Values from experiment

| formula | Néel temperature [K], experimental |
|---|---|
| Li3RuO4 (P2/c, by neutron diffraction, on a powder) | 40 |
| USO (P4/nmm) | 55 |
| LaVO3 (Pnma) | 143 |
| EuCo2P2 (I4/mmm, of the Eu moments, from the heat capacity's peak, on a single crystal, for Eu) | 65.7 |
| Mn2BO4 (P21/c, by magnetisation and heat capacity, on a single crystal) | 26 |
| YbFeO3 (Pnma, roughly, of the Fe moments, for Fe) | 630 |
| EuPtSi (P213, by neutron diffraction, on a single crystal) | 4 |
| CeMgSn (Pnma, by magnetic susceptibility, on a polycrystal) | 10.9 |